Computed values

## Ca4YO(BO3)3 (Cm)
a hybrid's calculation of manganese's light (HSE06 ΔSCF on r2SCAN+U's structure, scaled to measurement) results
energy of Mn²⁺'s emission: 2.071 eV

## TlCa₂Cl₅ (P2₁/c)
a hybrid's calculation of manganese's light (HSE06 ΔSCF on r2SCAN+U's structure, scaled to measurement) results
energy of Mn²⁺'s emission: 2.078 eV

## CdZnGeSiN4 (I-4)
a hybrid's calculation of manganese's light (HSE06 ΔSCF on r2SCAN+U's structure, scaled to measurement) results
energy of Mn²⁺'s emission: 1.88 eV

## Li₂CaZrF₈ (I4̄)
a hybrid's calculation of manganese's light (HSE06 ΔSCF on r2SCAN+U's structure, scaled to measurement) results
energy of Mn²⁺'s emission: 2.56 eV